First-principles data

Crystal	Space group	Case	observed	Functional	Result
Ba<sub>2</sub>NiH<sub>6</sub>	Cmce	-	-	r²SCAN	electron mass (along c) 0.48 m_e; electron mass (along b) 0.67 m_e; electron mass (along a) 1.1 m_e
Cu2MgGeTe4	I-42m	-	-	r2SCAN+rVV10	rms displacement along one axis at 298 K (Cu) 0.137 Å; rms displacement along one axis at 298 K (Mg) 0.134 Å; rms displacement along one axis at 298 K (Ge) 0.107 Å; rms displacement along one axis at 298 K (Te) 0.113 Å
Sr2AlO4	I4/mmm	-	-	r²SCAN	quadrupole coupling size (Al) 1.38 MHz; highest NQR line (Al) 0.413 MHz
TaIr	Pmma	-	volume 15.47 Å³/atom (diffraction)	r²SCAN	volume 15.8 Å³ per atom
CaAu<sub>4</sub>Sn<sub>5</sub>	Immm	tin-119 Mössbauer spectra	-	r²SCAN	mean isomer shift against CaSnO3 or SnO2 2.26 mm/s
BaMgSi	Pnma	-	-	LAK	calculated band gap 0.39 eV
Ni2Ru3Ir6	P-1	-	-	r²SCAN	states at Fermi level with spin-orbit coupling 1.03 per eV per atom; cohesive energy with spin-orbit coupling 5.97 eV/atom
tetragonal CePd2Ge2(1 0 3) slab	I4/mmm	-	-	r²SCAN	surface energy 1.04 J/m²
Na<sub>6</sub>MnF<sub>8</sub>	Fm-3m	-	-	r2SCAN+U	energy above hull 11 meV/atom; density 2.91 g/cm³
RaGa<sub>2</sub>O<sub>4</sub>	P6<sub>3</sub>22	-	-	HSE	calculated band gap 4.58 eV
Cs<sub>2</sub>InBi<sub>2</sub>	C2/m	-	-	r2SCAN+rVV10	field gradient Vzz (In) 2.70 ×10²¹ V/m²; field gradient's asymmetry (In) 0.95; quadrupole coupling size (In) 50.4 MHz; highest NQR line (In) 7.75 MHz
FrLiCdTe<sub>2</sub>	I-4m2	-	-	r2SCAN+rVV10 shifted to the HSE06 gap	refractive index at long wavelengths 2.39; electronic permittivity 5.71; refractive index at 589 nm 2.62; birefringence at long wavelengths 0.027; birefringence at 589 nm 0.032; onset of direct absorption at 1 per μm 2.30 eV